DFT results

At the HSE06 hybrid DFT level, Ag2 Ca2 S6 U1 [C2/m, no. 12] shows a theoretical band gap of 1.60 eV.

According to r2SCAN meta-GGA, Ga on InAs(110) has a specific interfacial energy of 0.53 J/m^2.

According to r2SCAN meta-GGA, Co23 Zr6 [Fm-3m, no. 225] has a Vzz at the Zr nucleus of 5.70 ×10²¹ V/m², a Zr quadrupolar asymmetry parameter ηQ of 0.00, a magnitude of CQ(Zr) of 24.2 MHz and a highest ν_NQR(Zr) of 7.27 MHz.

At the r2SCAN meta-GGA level, Pd8 Pt1 Zn2 [C2/m, no. 12] shows a N_4d(EF) of Pd in states/(eV·Pd atom) of 1.16, a N_5d(EF) of Pt in states/(eV·Pt atom) of 1.48 and a N_3d(EF) of Zn in states/(eV·Zn atom) of 0.010.

At the r2SCAN meta-GGA level, Ca3Pd2Cu7 [R-3m] shows an E_f of -0.24 eV atom⁻¹.

According to PET-OMAD-S (machine-learned potential), wurtzite aluminum nitride has a volume per atom of 10.5 A^3/atom. As measured, it has a volume of 10.43 Å³/atom (diffraction).

According to r2SCAN meta-GGA, Au1 Mg2 Sr2 [C2/c, no. 15] has a Vzz at the Sr nucleus of 1.32 ×10²¹ V/m², a Sr quadrupolar asymmetry parameter ηQ of 0.82, a magnitude of CQ(Sr) of 9.74 MHz, a highest ν_NQR(Sr) of 1.53 MHz, a Vzz at the Mg nucleus of 0.97 ×10²¹ V/m² and a Mg quadrupolar asymmetry parameter ηQ of 0.46.

According to DFT (PBEsol), CdSnZn2Te4 [I-4] (+1.5% uniaxial strain along [001]) has a frequency of the lowest Γ-point optical mode (negative values denote imaginary frequencies) of 24.41 cm^-1.

At the G₀W₀@r2SCAN level, Bi1 S6 Sb3 [R3m, no. 160] shows a quasi-particle gap from single-shot GW of 0.87 eV.

According to r2SCAN meta-GGA, Ga1 Ir2 Si1 Y1 [P4/nmm, no. 129] has a bulk modulus B0 of 178 GPa.

According to r2SCAN meta-GGA, YNiGe [Pnma] has a stiffness coefficient c11 of 173 GPa, a stiffness coefficient c12 of 55.2 GPa, a stiffness coefficient c13 of 71.6 GPa, a stiffness coefficient c22 of 218 GPa, a stiffness coefficient c23 of 98.0 GPa and a stiffness coefficient c33 of 179 GPa.

According to r2SCAN meta-GGA, Cu(Pd) in Ag2 Ba1 In4 Pd1 [R-3m, no. 166] (site fraction 1/4) has an energy of substitution of 1.33 eV.

According to r2SCAN+rVV10 shifted to the HSE06 gap, C24H26CuO4 [P-1] has a refractive index in the long-wavelength limit of 1.73, a high-frequency dielectric constant of 2.99, a n(589 nm) of 1.76, a Δn (long-wavelength limit) of 0.171, a birefringence Δn at 589 nm of 0.189 and an Abbe value of 28.

At the r2SCAN+rVV10 level, a-Ge0.93Zn0.07Ox (remark: a learned potential made the glass) shows a density (d) of 3.745 g cm⁻³, an E of 45.388 GPa, a cation coordination number (mean) of 4.059, an average distance between bonded atoms of 1.771 Å and a ΔEf of -1.705 eV atom⁻¹.

At the a learned potential, on a structure that the potential relaxed and DFT didn't level, Bi1 Rh1 Se2 [R-3m, no. 166] shows an equilibrium volume V0 from ML force field relaxation only (no DFT relaxation) of 24.08 A^3/atom, an energy of formation ΔEf from a machine-learned interatomic potential at the geometry optimized with that potential rather than DFT of -0.367 eV atom⁻¹ and an energy relative to competing phases from a machine-learning potential, on a geometry optimized with the potential but not with DFT of 83 meV atom⁻¹.

According to r2SCAN meta-GGA, Na1 Te6 Tl9 [I4/m, no. 87] has a net magnetic moment μ of 0.00 μ_B/atom.

At the r2SCAN meta-GGA level, B4 Ca2 Ir4 Rh1 [Fmmm, no. 69] shows an imaginary part of the dielectric constant due to interband transitions at 0.5 eV of 24, an imaginary part of the dielectric constant due to interband transitions at 0.75 eV of 17, an imaginary part of the dielectric constant due to interband transitions at 1 eV of 16, an imaginary part of the dielectric constant due to interband transitions at 1.25 eV of 19, an imaginary part of the dielectric constant due to interband transitions at 1.5 eV of 22 and an imaginary part of the dielectric constant due to interband transitions at 2 eV of 16.

According to r2SCAN meta-GGA, I1 La2 O8 Tl1 [C2/m, no. 12] has a Vzz at the I nucleus of 2.20 ×10²¹ V/m², an I quadrupolar asymmetry parameter ηQ of 0.10, a magnitude of CQ(I) of 36.6 MHz and a highest ν_NQR(I) of 11.0 MHz.

According to r2SCAN meta-GGA, Ba5P4 [Cmce] (-1.5% biaxial strain in the (001) plane) has a strain energy Es of 3.818 meV atom⁻¹ and a half-trace of the in-plane stress tensor (compression negative) of -1.267 GPa.

According to r2SCAN meta-GGA, B2 Ga1 Ir5 Mg2 [P4/mbm, no. 127] has a bulk modulus B0 of 237 GPa.

According to PET-OMAD-S (machine-learned potential), Al2 N1 P1 [Pmn2_1, no. 31] has a frequency of the lowest Γ-point optical mode (negative values denote imaginary frequencies) of 112.2 cm^-1, an isotropic average of the lattice thermal conductivity tensor at room temperature of 29.70 W/(m K) and a lattice thermal conductivity (κxx + κyy + κzz)/3 at room temperature with one isotope per element of 29.71 W/(m K).

At the r2SCAN meta-GGA level, Ag2 F8 Ga1 Sr1 [P2/m, no. 10] shows a fluorine 2p occupation number per atom of 5.6 and a fluorine 2p band centre (filled states only, valence band top at zero) of -3.46 eV.

At the r2SCAN meta-GGA level, Nd3 Tl1 [Pm-3m, no. 221] shows a mean atoms-in-molecules (AIM) basin volume for Nd of 27.7 Å3 and a mean atoms-in-molecules (AIM) basin volume for Tl of 41.1 Å3.

At the r2SCAN+rVV10 shifted to the HSE06 gap level, C14H24LiP [P-1, no. 2] shows a RI at 589 nm (vibration direction 47° from a) of 1.65, an index of refraction at 589 nm along a principal axis tilted 45° from b of 1.72 and an index of refraction at 589 nm along a principal axis tilted 51° from b of 1.74.